Simulation summary

At the r2SCAN level, Sr3Pd7Sn2 (R-3m) shows a formation energy from the elements of -0.65 eV per atom.
According to r2SCAN+U, NaCoPO4 (P21/c) has a maximum phonon frequency of 1150 cm^-1, a maximum ωLO(Γ) of 1148 cm^-1, a first moment of the normalized phonon density of states of 436 cm^-1, a Debye temperature θD from the average phonon frequency of 837 K, a maximum phonon gap of 289 cm^-1 and a vibrational energy at 0 K of 81.1 meV per atom.
According to r2SCAN, Zr₂Zn₂Al (P4/mbm, tetragonal) has an electric field gradient Vzz at Zr of -8.79 ×10²¹ V/m², a Zr quadrupolar asymmetry parameter ηQ of 0.41, an unsigned quadrupole coupling constant (QCC) of Zr of 37.4 MHz, a maximum zirconium nuclear quadrupole resonance (NQR) frequency of 10.9 MHz, an electric field gradient Vzz at Zn of -4.70 ×10²¹ V/m² and a Zn quadrupolar asymmetry parameter ηQ of 0.78.
According to r2SCAN, Ca₃MgSn (Cmcm, orthorhombic) has a volume-normalised absorption cross-section of a small spherical particle in water over 400–700 nm of 23 μm²/μm³ and a volume-normalised absorption cross-section of a small spherical particle in water over 700–1350 nm of 5.9 μm²/μm³.
According to r2SCAN, BaCa2Au (Immm) has an unsigned quadrupole coupling constant (QCC) of Ca of 2.00 MHz and a maximum calcium nuclear quadrupole resonance (NQR) frequency of 0.426 MHz.
According to r2SCAN, Ta₃Mo₂Cr (Cmmm, orthorhombic) has a worst-axis ρ0λ of 17.2 ×10⁻¹⁶ Ω m².
According to r2SCAN+rVV10, AuSb2 (Pnnm) has an imaginary dielectric function ε2 (interband only) at 3 eV of 14 and an imaginary dielectric function ε2 (interband only) at 5 eV of 5.2.
According to r2SCAN+rVV10, CaLaCuTeS₂ (Cmcm, orthorhombic) has a volume of 26.1 Å^3/atom.
At the r2SCAN+U level, WOF₃ (P2₁2₁2₁, orthorhombic) shows an energy above the ground-state hull of 0.0 meV per atom and a density of 6.52 g/cm³.
According to r2SCAN, Sc₃Ti₂TaN₆ (C2/m, monoclinic) has an ωp of 5.54 eV, a root mean square (RMS) electron velocity on the Fermi surface of 5.97 ×10⁵ m/s, a ρλ of 10.2 ×10⁻¹⁶ Ω m², an ωp,min of 5.19 eV, a largest intraband plasma frequency of 5.74 eV and a resistivity–mean free path product along the best axis of 9.60 ×10⁻¹⁶ Ω m².
According to r2SCAN+rVV10, SrPo (Fm-3m) has a bulk modulus K of 33 GPa.
At the r2SCAN level, Ba₃CrN₃ (P6₃/m, hexagonal) shows a number of interstitial electrons per formula unit of 0.23.
At the r2SCAN level, Cu₄Zn₂Ga₃ (C2/m, monoclinic) shows an imaginary dielectric function ε2 (interband only) at 3 eV of 14 and an imaginary dielectric function ε2 (interband only) at 5 eV of 5.6.
According to r2SCAN, SrCrHO₂ (P4/mmm, tetragonal) has a net magnetic moment μ of 0.00 μ_B/atom.
According to HSE06, K₃LiGeO₄ (P2₁/c, monoclinic) has a calculated electronic band gap of 5.22 eV.
According to r2SCAN, NbSn₂ (P6₂22, hexagonal) has a volume of 20.7 Å^3/atom. As measured, NbSn2 (Fddd) has a volume of 22.19 Å³/atom (diffraction).
According to PBEsol, CdHgZn₈Se₆Te₄ (C2, monoclinic) has a volume of 25.6 Å^3/atom.
According to r2SCAN, a (001)-oriented surface of La₂Ni₂Zn (Immm, orthorhombic) (terminated by La over Ni₂Zn) has a perpendicular relaxation of the outermost lanthanum atoms away from the slab's central plane of -0.20 Å.
According to PBEsol, HfPdNi (I4mm, tetragonal) has a wavenumber of the lowest-lying optical phonon at the Brillouin zone centre (negative if imaginary) of 139.4 cm^-1.
According to r2SCAN, Zr2Ru3Sb2 (R3m) has an average electron effective mass of 2.80 mₑ.
At the r2SCAN level, TaFe₄Pt (F4̄3m, cubic) shows a volume scaling exponent of the magnetic moment of 0.83 and a hydrostatic bulk modulus of 213 GPa.
According to r2SCAN+U, double perovskite Sr2FeIrO6 (C2/m) has an electric field gradient Vzz at Sr of -1.80 ×10²¹ V/m², a Sr quadrupolar asymmetry parameter ηQ of 0.54, an unsigned quadrupole coupling constant (QCC) of Sr of 13.3 MHz, a maximum strontium nuclear quadrupole resonance (NQR) frequency of 2.16 MHz, an electric field gradient Vzz at Fe of -0.36 ×10²¹ V/m² and a Fe quadrupolar asymmetry parameter ηQ of 0.58.
According to r2SCAN, Sc₄Ag₂CuAl (R3̄m, rhombohedral) has a DOS within ~0.2 eV of EF of 0.730 states/eV per atom, a Hill shear modulus of 36.69 GPa, a Young's modulus (Voigt–Reuss–Hill average) of 96.71 GPa, an elastic stiffness c11 of 147.0 GPa, an elastic stiffness c12 of 70.27 GPa and an elastic stiffness c13 of 49.09 GPa.
According to r2SCAN, Pb₂TiO₄ (Pnma, orthorhombic) has an average electron effective mass of 0.89 mₑ.